tetragonal In2S3: theory against experiment

### Static dielectric constant
| source | value | notes |
|---|---|---|
| r2SCAN | 12.6 | calculated |
| r²SCAN+rVV10 | 12.3 | calculated |
| lab | 13.5 | β, 300 K, n-type |

### Lattice constant a
| source | value | notes |
|---|---|---|
| LDA | 7.567 Å | calculated |
| r2SCAN | 7.678 Å | calculated |
| lab | 10.774 Å | β, tetragonal face-centred cell, c/a = 3.0 |
| lab | 10.72 Å | β |
| lab | 7.623 Å | tetragonal beta, ordered-vacancy defect spinel, 309 K, synchrotron powder XRD |

### Heat capacity at 300 K
| source | value | notes |
|---|---|---|
| r2SCAN | 116 J/(K mol In2S3) | calculated |
| lab | 118 J/(mol K) | heat capacity, 298.15 K, evaluated compilation |
| lab | 117.7 J/(mol K) | heat capacity, 298 K |

### Density
| source | value | notes |
|---|---|---|
| r2SCAN | 4.5 g/cm³ | calculated |
| HSE06 | 4.51 g/cm³ | calculated |
| r²SCAN+rVV10 | 4.57 g/cm³ | calculated |
| r²SCANh | 4.53 g/cm³ | calculated |
| LDA | 4.694 g/cm³ | calculated |
| lab | 4.613 g/cm³ | β, single crystal |

### Direct gap
| source | value | notes |
|---|---|---|
| PBEsol+D3 | 1.15 eV | calculated |
| PBEsol | 1.14 eV | calculated |
| LDA | 1.05 eV | calculated |
| lab | 2.03 eV | smallest direct gap, β, 300 K, optical |
| lab | 2.0 eV | smallest direct gap, β, 300 K, optical |

### Cohesive energy
| source | value | notes |
|---|---|---|
| r2SCAN | 3.5 eV/atom | calculated |
| r²SCAN+rVV10 | 3.68 eV/atom | calculated |
| lab | 3.45 eV per atom | heats of formation |

### Electronic dielectric constant
| source | value | notes |
|---|---|---|
| r²SCAN shifted to the HSE06 gap | 6.26 | calculated |
| r2SCAN | 6.34 | calculated |
| lab | 6.5 | β, 300 K, n-type |

### Highest zone-center phonon (calculated without LO-TO splitting)
| source | value | notes |
|---|---|---|
| r²SCAN+rVV10 | 372 cm⁻¹ | calculated |
| r2SCAN | 364 cm⁻¹ | calculated |
| lab | 367 cm⁻¹ | tetragonal defect spinel, Raman scattering |
| lab | 368 cm⁻¹ | beta, 300 K, Raman |

### Bulk modulus
| source | value | notes |
|---|---|---|
| r2SCAN | 57 GPa | calculated |
| r²SCAN+rVV10 | 60 GPa | calculated |
| lab | 63 GPa | powder, high-pressure X-ray diffraction |
| lab | 57 GPa | powder, 300 K, synchrotron X-ray diffraction in a diamond anvil cell |

### Formation energy
| source | value | notes |
|---|---|---|
| PET-MAD-S 1.6 (machine-learned potential) | -0.795 eV/atom | calculated |
| PBEsol | -0.599 eV/atom | calculated |
| r²SCANh | -0.792 eV/atom | calculated |
| r²SCAN+D3(BJ) | -0.851 eV/atom | calculated |
| r²SCAN+rVV10 | -0.842 eV/atom | calculated |
| r2SCAN | -0.767 eV/atom | calculated |
| MACE-MPA-0 (machine-learned potential) | -0.558 eV/atom | calculated |
| HSE06 | -0.679 eV/atom | calculated |
| LDA | -0.668 eV/atom | calculated |
| vdW-DF3-opt2 | -0.676 eV/atom | calculated |
| lab | -85 kcal/mol, or -0.737 eV/atom | formation enthalpy, 298 K |
| lab | -355.8 kJ/mol, or -0.7375 eV/atom | formation enthalpy, 298 K |